DFT results

F6 Sn2 Zn1 [P21/c] by r2SCAN → wavenumber ν̃ of the most intense IR line 354 cm-1, intensity of the strongest infrared line 337 km/mol, sum of IR intensities 2429 km/mol, maximum polar-mode LO frequency ωLO 487 cm-1
Al1 Cr1 Ge1 [Fdd2] by r2SCAN → reflection dip wavelength λ_dip 620 nm, reflectance at the dip 47 %
Mo2 Ni1 Rh1 [Pmmn] by r2SCAN → volume-normalized absorption cross section of a small nanosphere in water (400–700 nm) 7.5 μm²/μm³, volume-normalized absorption cross section of a small nanosphere in water (700–1350 nm) 3.2 μm²/μm³
Ag5 F4 Se1 [I4/m] by r2SCAN → Re(ε) at 633 nm 2.9, Im(ε) at 633 nm 2.3
gamma-tungsten oxide (W18O49) by PBE → cell parameter a 14.178 Å, b lattice parameter 3.815 Å, c-axis lattice parameter 17.868 Å, unit cell parameter beta 110.62 deg [observed: a = 18.318, b = 3.783, c = 14.028 Å (diffraction structure refinement, on the paper's own axes)]
Br2 Cl2 Os1 [Cmmm] by r²SCAN+rVV10 → me* along a 2.0 m₀, effective mass of electrons along the crystallographic c axis 2.8 m₀, me*[010] 6.3 m₀
C1 N3 Ta3 Ti1 [P3m1] by MACE-MPA-0 (machine-learned potential) → formation energy per atom -1.0 eV atom⁻¹
Nb2OF8 [P2/c], F vacancy, site 4g at 0.46 0.1 0.08, in the growth that favours it most by r²SCAN+rVV10 with HSE06 band edges → midgap formation energy -0.84 eV
zircon lutetium orthovanadate, temperature: 300, grain: 20, mass of: Lu, mass: 45.0 by Boltzmann equation in the hybrid HSE06, with Lu's mass set to 45 → orientationally averaged κph at T = 300 K from the BTE with HSE06 force constants and an artificial mass for one element 9.27 W m-1 K-1, lattice thermal conductivity along the most conductive direction at 300 K from the Boltzmann transport equation (HSE06, atomic mass of one element changed) 10.97 W m-1 K-1, lowest directional κL at 300 K from the HSE06 phonon Boltzmann transport equation with one element's mass modified 8.42 W m-1 K-1, lattice thermal conductivity anisotropy ratio κ_max/κ_min at 300 K (BTE, HSE06, one element's mass changed) 1.30, average isotopically pure lattice thermal conductivity at 300 K (BTE, HSE06, atomic mass of one element changed) 9.28 W m-1 K-1, average phonon linewidth-to-frequency ratio at 300 K from the HSE06 Boltzmann transport equation with the mass of one element altered 1.92 %
rutile SnO2 [P42/mnm], N on O's site next to N on O's site by HSE06 → total magnetization for charge state q = +3 1 Bohr magnetons, total magnetization for charge state q = +2 2 Bohr magnetons, total magnetization for charge state q = 0 2 Bohr magnetons, total magnetization for charge state q = -1 1 Bohr magnetons, total magnetization for charge state q = -2 0 Bohr magnetons
As1 Sn2 Te1 [R-3m] by r²SCAN+rVV10 → Sn-5s N(EF) per eV per Sn atom 0.23, Sn-5p N(EF) per eV per Sn atom 0.23, As-4s N(EF) per eV per As atom 0.029, As-4p N(EF) per eV per As atom 0.59, Te-5s N(EF) per eV per Te atom 0.018, Te-5p N(EF) per eV per Te atom 0.57
K2Ni(H2P2O7)2·2H2O [P-1] by r²SCAN+U → magnitude of the Ni quadrupole coupling constant 3.70 MHz, highest nuclear quadrupole resonance frequency of nickel 2.00 MHz
Co2 Fe8 Ge1 [C2/m] by r2SCAN → stiffness coefficient c46 5.9 GPa
Ir2 La1 Sb1 Sn1 [P4/nmm] by r2SCAN → Im ε_inter at ħω = 3 eV 11, Im ε_inter at ħω = 5 eV 8.1
Cu3 Dy3 Sb4 [I-43d] by r2SCAN → crystallographic density Dx 8.92 g cm⁻³, ΔE vs. competing phases -5 meV atom⁻¹
ScNiSb(110) (F-43m) covered by C(110) (Fd-3m) by r²SCAN+rVV10 with HSE06 band edges → valence band step from ScNiSb to C -0.803 eV, conduction band step from ScNiSb to C 4.14 eV